First-principles data

| Formula | Space group | System | experiment | Functional | Result |
|---|---|---|---|---|---|
| TiTa3 | P4/nmm | - | - | PBEsol+DMFT | γ<sub>el</sub> 17.432 mJ/(mol K²) |
| orthorhombic Y<sub>2</sub>MnRe<sub>3</sub>Al<sub>4</sub>C<sub>2</sub> | No. 69 | - | - | PBEsol+DMFT | γ<sub>el</sub> 38.92 mJ/(mol K²) |
| TiRuAl2 | Fm-3m | on the lattice of TiAgAl2 | - | PBEsol+DMFT | γ<sub>el</sub> 13.220 mJ/(mol K²) |
| LaYGa6 | P4/mmm | - | - | DFT (r2SCAN) | E<sub>hull</sub> 143 meV atom⁻¹; cohesion energy 3.63 eV per atom; DOS at the Fermi level 0.49 per eV per atom; γ<sub>band</sub> 9.12 mJ/(mol K²); ρ<sub>calc</sub> 6.51 g/cm^3 |
| tetragonal VMoN(100) slab | No. 129 | 4.3 Å film | - | PBEsol+DMFT | γ<sub>el</sub> 12.093 mJ/(mol K²) |
| orthorhombic BaMg<sub>4</sub>Pd | No. 51 | - | - | DFT (r2SCAN) | E<sub>hull</sub> 4 meV atom⁻¹; cohesion energy 2.47 eV per atom; DOS at the Fermi level 0.55 per eV per atom; γ<sub>band</sub> 7.80 mJ/(mol K²); ρ<sub>calc</sub> 3.56 g/cm^3 |
| monoclinic Sr<sub>4</sub>NiCoFe<sub>2</sub>O<sub>12</sub> | No. 8 | - | - | r²SCAN+U | E<sub>hull</sub> 47 meV atom⁻¹; DOS at the Fermi level 0.20 per eV per atom; γ<sub>band</sub> 9.6 mJ/(mol K²); ρ<sub>calc</sub> 5.68 g/cm^3 |
| orthorhombic Pb<sub>5</sub>ZrTi<sub>4</sub>O<sub>15</sub> | No. 35 | - | - | DFT (r2SCAN) | vibrational entropy at 50 K 78 J/(mol K); vibrational entropy at 100 K 205 J/(mol K); vibrational entropy at 200 K 442 J/(mol K); vibrational entropy at 298 K 628 J/(mol K); vibrational entropy at 600 K 1015 J/(mol K); vibrational entropy at 1000 K 1322 J/(mol K) |
| monoclinic CmB<sub>4</sub>O<sub>8</sub> | No. 15 | - | - | DFT (r2SCAN) | E<sub>hull</sub> 81 meV atom⁻¹; cohesion energy 6.60 eV per atom; DOS at the Fermi level 0.25 per eV per atom; γ<sub>band</sub> 0.70 ×10⁻⁴ k_B/K per atom; ρ<sub>calc</sub> 6.20 g/cm^3; total magnetic moment 6 μB per formula unit |
| pyrochlore Ho<sub>2</sub>Ge<sub>2</sub>O<sub>7</sub> | - | element: Ho | Ho2Ge2O7 (P41212): heat capacity = 223.9 J/(mol K) (polycrystal, 298 K, DSC at 350-1000 K) | r²SCAN, harmonic, at constant volume | harmonic heat capacity C<sub>V</sub> at 298 K (r2SCAN) 202 J/(mol K) |
| tetragonal Ti<sub>5</sub>Ga<sub>11</sub> | No. 99 | - | - | DFT (r2SCAN) | E<sub>hull</sub> 38 meV atom⁻¹; cohesion energy 3.84 eV per atom; DOS at the Fermi level 0.31 per eV per atom; γ<sub>band</sub> 11.8 mJ/(mol K²); ρ<sub>calc</sub> 6.79 g/cm^3 |
| tetragonal Zr<sub>3</sub>Rh<sub>2</sub> | No. 123 | - | - | DFT (r2SCAN) | E<sub>hull</sub> 47 meV atom⁻¹; cohesion energy 6.25 eV per atom; DOS at the Fermi level 0.76 per eV per atom; γ<sub>band</sub> 8.95 mJ/(mol K²); ρ<sub>calc</sub> 8.52 g/cm^3 |
| hexagonal CaInAl | No. 187 | - | - | DFT (r2SCAN) | E<sub>hull</sub> 89 meV atom⁻¹; cohesion energy 3.08 eV per atom; DOS at the Fermi level 0.41 per eV per atom; γ<sub>band</sub> 2.88 mJ/(mol K²); ρ<sub>calc</sub> 4.07 g/cm^3 |
| Mn2Sn(PO4)3 | R-3c | - | - | r²SCAN+U | E<sub>hull</sub> 112 meV atom⁻¹; DOS at the Fermi level 0.16 per eV per atom; γ<sub>band</sub> 6.7 mJ/(mol K²); ρ<sub>calc</sub> 3.81 g/cm^3; SOC-corrected formation energy -2.232 eV per atom |
| cubic Rb<sub>2</sub>CoF<sub>6</sub> | No. 225 | - | - | r²SCAN+U | vibrational entropy at 50 K 38.7 J/(mol K); vibrational entropy at 100 K 99.0 J/(mol K); vibrational entropy at 200 K 192.6 J/(mol K); vibrational entropy at 298 K 263.7 J/(mol K); vibrational entropy at 600 K 405.9 J/(mol K); vibrational entropy at 1000 K 516.6 J/(mol K) |
| tetragonal Mo<sub>2</sub>B | No. 140 | - | Sommerfeld coefficient = 8.52 mJ/(mol K²) | PBEsol+DMFT | γ<sub>el</sub> 5.496 mJ/(mol K²) |
| CsLuS2 | R-3m | - | - | r²SCAN+rVV10 | vibrational entropy at 50 K 22.4 J/(mol K); vibrational entropy at 100 K 57.6 J/(mol K); vibrational entropy at 200 K 112.0 J/(mol K); vibrational entropy at 298 K 148.4 J/(mol K); vibrational entropy at 600 K 216.0 J/(mol K); vibrational entropy at 1000 K 266.4 J/(mol K) |
| orthorhombic HfMo | No. 74 | - | - | DFT (r2SCAN) | E<sub>hull</sub> 47 meV atom⁻¹; cohesion energy 6.07 eV per atom; DOS at the Fermi level 0.83 per eV per atom; γ<sub>band</sub> 3.94 mJ/(mol K²); ρ<sub>calc</sub> 12.37 g/cm^3; SOC-corrected formation energy -0.083 eV per atom |
| orthorhombic HoCd<sub>3</sub> | No. 63 | - | - | DFT (r2SCAN) | E<sub>hull</sub> 0.0 meV atom⁻¹; DOS at the Fermi level 0.43 per eV per atom; γ<sub>band</sub> 4.00 mJ/(mol K²); ρ<sub>calc</sub> 9.09 g/cm^3 |
| tetragonal BaAu<sub>2</sub>GaSn | No. 129 | - | - | DFT (r2SCAN) | E<sub>hull</sub> 0.0 meV atom⁻¹; cohesion energy 3.63 eV per atom; DOS at the Fermi level 0.54 per eV per atom; γ<sub>band</sub> 6.35 mJ/(mol K²); ρ<sub>calc</sub> 9.75 g/cm^3; SOC-corrected formation energy -0.644 eV per atom |
| Ti3TaZn2C2 | P3m1 | - | - | PBEsol+DMFT | γ<sub>el</sub> 12.704 mJ/(mol K²) |
| cubic Cs<sub>2</sub>YbInI<sub>6</sub> | No. 225 | - | - | r²SCAN+rVV10 | cohesion energy 2.92 eV per atom; DOS at the Fermi level 0.66 per eV per atom; γ<sub>band</sub> 15.5 mJ/(mol K²); ρ<sub>calc</sub> 4.74 g/cm^3; SOC-corrected formation energy -1.389 eV per atom |
| Y4PtSn8 | Pmm2 | - | - | DFT (r2SCAN) | E<sub>hull</sub> 52 meV atom⁻¹; cohesion energy 4.38 eV per atom; DOS at the Fermi level 0.35 per eV per atom; γ<sub>band</sub> 10.7 mJ/(mol K²); ρ<sub>calc</sub> 7.47 g/cm^3; SOC-corrected formation energy -0.661 eV per atom |
| orthorhombic YMoN<sub>3</sub> | No. 40 | - | - | DFT (r2SCAN) | isochoric heat capacity C<sub>V</sub> at T = 50 K 15.0 J/(mol K); isochoric heat capacity C<sub>V</sub> at T = 100 K 39.5 J/(mol K); isochoric heat capacity C<sub>V</sub> at T = 200 K 73.0 J/(mol K); isochoric heat capacity C<sub>V</sub> at T = 298 K 92.0 J/(mol K); isochoric heat capacity C<sub>V</sub> at T = 600 K 113.5 J/(mol K); isochoric heat capacity C<sub>V</sub> at T = 1000 K 120.5 J/(mol K) |
| tetragonal Nb<sub>2</sub>TaVSn<sub>4</sub>Sb<sub>4</sub> | No. 107 | - | - | PBEsol+DMFT | γ<sub>el</sub> 25.78 mJ/(mol K²) |
| tetragonal SrCo<sub>2</sub>N<sub>2</sub> | No. 140 | - | - | PBEsol+DMFT | γ<sub>el</sub> 2.610 mJ/(mol K²) |
| rhombohedral Mn<sub>3</sub>FeSi<sub>4</sub> | No. 146 | - | - | DFT (r2SCAN) | E<sub>hull</sub> 21 meV atom⁻¹; cohesion energy 4.44 eV per atom; DOS at the Fermi level 0.29 per eV per atom; γ<sub>band</sub> 5.52 mJ/(mol K²); ρ<sub>calc</sub> 5.96 g/cm^3 |
| Fe5Co | C2/m | - | - | DFT (r2SCAN) | E<sub>hull</sub> 1 meV atom⁻¹; cohesion energy 4.77 eV per atom; DOS at the Fermi level 0.50 per eV per atom; γ<sub>band</sub> 7.08 mJ/(mol K²); ρ<sub>calc</sub> 8.10 g/cm^3 |
| triclinic SrGa<sub>2</sub>(P<sub>2</sub>O<sub>7</sub>)<sub>2</sub> | No. 2 | - | - | DFT (r2SCAN) | vibrational entropy at 50 K 21 J/(mol K); vibrational entropy at 100 K 80 J/(mol K); vibrational entropy at 200 K 212 J/(mol K); vibrational entropy at 298 K 330 J/(mol K); vibrational entropy at 600 K 607 J/(mol K); vibrational entropy at 1000 K 848 J/(mol K) |
| Cu<sub>3</sub>Sn with 6/30 of the Cu sublattice occupied by Au and 2/10 of the Sn sublattice by Al | - | - | - | DFT (r2SCAN) | volume change on formation from the elements -7.20 %; enthalpy of formation from the elements -0.0552 eV/atom; energy relative to competing phases 0.050 eV/atom |
| orthorhombic Zr<sub>2</sub>Co<sub>3</sub>Ge<sub>4</sub> | No. 64 | - | - | DFT (r2SCAN) | E<sub>hull</sub> 20 meV atom⁻¹; cohesion energy 5.04 eV per atom; DOS at the Fermi level 0.54 per eV per atom; γ<sub>band</sub> 11.43 mJ/(mol K²); ρ<sub>calc</sub> 8.28 g/cm^3 |
| tetragonal RhNi<sub>4</sub> | No. 139 | - | - | PBEsol+DMFT | γ<sub>el</sub> 56.60 mJ/(mol K²) |